First-principles data

Task: estimate the r2SCAN+rVV10 result for KTl2RhCl6 (P21/c).
Answer: V/N 27.1 Å³/atom

In the lab, SrRh2B2 (Fddd) shows a volume of 15.02 Å³/atom (diffraction).
Q: What does DFT (PBEsol) give for SrRh2B2 (Fddd)?
A: The V/N is 14.9 Å³/atom.

Task: estimate the r2SCAN+rVV10 result for CsYSnBr₆ (P312, no. 149).
Answer: V/N 41.0 Å³/atom

Task: estimate the r2SCAN meta-GGA result for Mg₃CdO₄ (Cmmm, no. 65).
Answer: V/N 10.3 Å³/atom

In experiments on ZnSe (F-43m), the volume is 22.55 Å³/atom (diffraction).
Q: What does r2SCAN0 give for zinc selenide (ZnSe) (P4₂/mnm, no. 136)?
A: The V/N is 23.8 Å³/atom.

Q: What does r2SCAN meta-GGA give for NaMgIrO₄ (Imma, no. 74)?
A: The V/N is 12.1 Å³/atom.

Task: estimate the optB88-vdW result for ruthenium monoboride (RuB) (P6̄m2, no. 187) (under biaxial strain of +2% in the (101̄0) plane).
Answer: V/N 10.6 Å³/atom

Task: estimate the HSE06 hybrid DFT result for CuCdAlS₃ (Cm, no. 8).
Answer: V/N 20.7 Å³/atom

Q: What does DFT (PBEsol) give for FrAu₂CuSe₂ (C2/m, no. 12) (uniaxially strained by +1% along [010])?
A: The V/N is 30.7 Å³/atom.

Q: What does r2SCAN+U give for CoPtRuO6 (P-31c)?
A: The V/N is 10.7 Å³/atom.

Q: What does r2SCAN meta-GGA give for MgNi₂Al (P4/mmm, no. 123)?
A: The V/N is 12.7 Å³/atom.

Task: estimate the r2SCAN meta-GGA result for LiCoC₄O₄ (P4̄3m, no. 215).
Answer: V/N 17.2 Å³/atom

When unstrained SnO2 (P42/mnm) is measured, the volume is 11.92 Å³/atom (diffraction).
Q: What does DFT (PBEsol) give for tetragonal rutile tin dioxide (uniaxially strained by -0.8% along [110])?
A: The V/N is 12.0 Å³/atom.

Task: estimate the r2SCAN meta-GGA result for LiHg2 (P6/mmm).
Answer: V/N 21.4 Å³/atom

In the lab, InBO3 (R-3c) shows a volume of 10.36 Å³/atom (296 K, diffraction).
Task: estimate the r2SCAN meta-GGA result for calcite-type indium borate (R3̄c, no. 167).
Answer: V/N 10.5 Å³/atom

Q: What does HISS give for Sr₂PdAuIn₄ (Amm2, no. 38)?
A: The V/N is 25.1 Å³/atom.

Q: What does MS2 give for WMoGeSi₃ (P4/mmm, no. 123)?
A: The V/N is 13.7 Å³/atom.

Q: What does r2SCAN+rVV10 give for RbBiHgCl₆ (P3̄1c, no. 163)?
A: The V/N is 32.5 Å³/atom.

Task: estimate the PET-MAD-S 1.6 (machine-learned potential) result for AlGa₂NAs₂ (Imm2, no. 44).
Answer: V/N 18.1 Å³/atom

Task: estimate the r2SCAN meta-GGA result for SrCu₂F₆ (P2₁/c, no. 14).
Answer: V/N 13.4 Å³/atom

Task: estimate the r2SCAN meta-GGA result for ScTiRuRh (P4mm, no. 99).
Answer: V/N 15.5 Å³/atom

Measurements on La2O3 (Ia-3) find a volume of 18.62 Å³/atom (diffraction).
Q: What does MS1 give for A-lanthanum oxide?
A: The V/N is 16.4 Å³/atom.

Task: estimate the HSE06 hybrid DFT result for In2Ga3As4Sb (R3m) (-1% biaxial strain in the (0001) plane).
Answer: V/N 26.0 Å³/atom

Task: estimate the r2SCAN meta-GGA result for YTiPt2 (P4/mmm).
Answer: V/N 18.4 Å³/atom

As measured, BaAgSb (P63/mmc) has a volume of 30.99 Å³/atom (diffraction).
Task: estimate the r2SCAN+rVV10 result for BaAgSb (P-6m2).
Answer: V/N 31.2 Å³/atom

Q: What does r2SCAN meta-GGA give for Cr₃Ni₃Pd (I4mm, no. 107)?
A: The V/N is 12.3 Å³/atom.

Task: estimate the HSE06 hybrid DFT result for Cu₃Ni₄SnV₁₆O₄₈ (C2, no. 5).
Answer: V/N 13.5 Å³/atom

Task: estimate the r2SCAN meta-GGA result for BaSrTiTe2Se2 (P21).
Answer: V/N 34.7 Å³/atom

Task: estimate the Hartree-Fock result for Mg4ZnCdO6 (C2/m).
Answer: V/N 10.0 Å³/atom

Task: estimate the r2SCAN+SOC result for Ca₂InGaP₂ (P4mm, no. 99) (P = 3 GPa).
Answer: V/N 23.1 Å³/atom